* Ta5RuGe2 in P-4m2: HSE06 hybrid DFT density of states within about 0.2 eV of the Fermi energy 0.313 states/eV per atom
* Mg4Pt3Au in P4/mmm, (001) surface, ending in Au over Mg: r2SCAN meta-GGA vacuum work function 4.67 eV
* MoAlO4 in Cmmm: Boltzmann equation in r²SCAN+U proportion of κ_lat due to intermode phonon tunnelling at room temperature (Boltzmann transport, r²SCAN+U) 1.93 %, mean relative phonon linewidth at room temperature (r2SCAN+U) 1.6 %
* PaNa3O4 in Fmmm: r2SCAN meta-GGA me* 24.00 m_0
* FeRh4Ge2 in R-3m, (10-11) surface, ending in Rh over Ge, Rh and Fe: r2SCAN meta-GGA γ_surf 1.91 J m⁻²
* BaAu9Bi2 in R-3m: r2SCAN meta-GGA ε″ (interband, 0.5 eV) 64, ε″ (interband, 0.75 eV) 50, ε″ (interband, 1 eV) 37, ε″ (interband, 1.25 eV) 29, ε″ (interband, 1.5 eV) 23, ε″ (interband, 2 eV) 21
* CaBi2Te4 in R-3m: HSE06 + spin-orbit coupling thermoelectric power of the undoped crystal parallel to the a axis at room temperature -150 μV/K, thermoelectric power of the undoped crystal parallel to the a axis at 600 K -101 μV/K, thermoelectric power of the undoped crystal parallel to the a axis at 900 K -76 μV/K, undoped thermopower at room temperature with ∇T along c -218 μV/K, undoped thermopower at 600 K with ∇T along c -82 μV/K
* ScMgNi2 in P4/mmm: r2SCAN meta-GGA shortest Mg–Ni distance 2.67 Å, shortest Sc–Ni distance 2.68 Å
* Al2ZnMo in I-4m2, partner: MgO(001): r2SCAN meta-GGA adhesion energy per unit area on MgO(001) from r2SCAN DFT 0.41 J m⁻², r2SCAN wetting ratio Wa/Wc on MgO(001) substrates 0.10
* BiSr8Sb5 in I-4: r²SCAN+rVV10 bare plasma frequency ωpl 1.72 eV, vF,rms 2.14 ×10⁵ m/s, ρ·λ 40.6 ×10⁻¹⁶ Ω m²
* TlRbS in P3m1, (11-20)-oriented surface, 4.3 Å thick film: r2SCAN meta-GGA surface electron affinity (EA) 1.56 eV
* Ga2MnTi2 in P4/mbm: r2SCAN meta-GGA magnetisation μ0M 0.25 T, electron spin polarisation at εF -38 %
* BN in F-43m, Mg on B's site next to a vacancy of N: HSE06 hybrid DFT total spin moment for q = +2 0 μB, total spin moment for q = +1 1 μB, total spin moment for q = 0 0 μB, total spin moment for q = -1 1 μB
* orthorhombic SRO: r2SCAN meta-GGA modulus of elasticity in shear 77.3 GPa; vs observed: shear modulus = 60.1 GPa (sound velocities)
* MnCrTi3P6O24 in P1: r²SCAN+U electron DOS mass mde 5.0 m_0, Nc at room temperature 2.8e+20 per cm³, spacing of the two lowest conduction bands in the spin channel of the CBM 2.33 eV, ΔE from CBM to opposite-spin CBM 2.00 eV, effective mass of holes 11 m_0, DOS effective mass m*_DOS (holes) 8.1 m_0
* ordered CdTe0.2S0.8 in I-4m2, mobile holes (h⁺): HSE06 + spin-orbit coupling largest ratio of power factor to scattering time at room temperature 26 ×10¹⁰ W/(m K² s), largest ratio of power factor to scattering time at 600 K 42 ×10¹⁰ W/(m K² s), largest ratio of power factor to scattering time at 900 K 51 ×10¹⁰ W/(m K² s)